Simulation summary

triclinic Hf6Al6Ga6ScLa6Ca6SbO48 [P1] by HSE06, with a core hole and no reference → average O 1s core-electron binding energy (CEBE) computed with a core hole in HSE06 528.10 eV
monoclinic SbSeCl [C2/m], sheet, layer count 2 by r²SCAN+D3(BJ) → cleavage energy E_cl 0.28 J m⁻²
orthorhombic intermetallic Zr3W3Ir2 [Pmm2] by DFT (PBEsol) → ΔH_f -0.24 eV per atom
orthorhombic intermetallic V5Ru [Cmmm] by r2SCAN meta-GGA → mean atomic volume 13.2 A^3/atom
rhombohedral scandium indium selenide (ScInSe2) [R3m], H at an interstitial site by HSE06 hybrid DFT → E(0/-) - E_VBM 0.00 eV, E_CBM - E(0/-) 0.40 eV
orthorhombic intermetallic Sc4Pd2In5 (100) surface [Pbam] by r2SCAN meta-GGA → work function Φ 4.22 eV
orthorhombic intermetallic NiCuGa2 [Pnma] by r2SCAN meta-GGA → C_abs/V of a small sphere in water (400–700 nm) 13 μm²/μm³, C_abs/V of a small sphere in water (700–1350 nm) 5.5 μm²/μm³
orthorhombic rhenium boride (Re3B) [Cmcm] by r2SCAN meta-GGA → unit cell dimension a 2.896 Å, lattice constant b 9.333 Å, unit-cell parameter c 7.283 Å; vs lab value: a = 2.89, b = 9.313, c = 7.258 Å (diffraction, on the paper's own axes)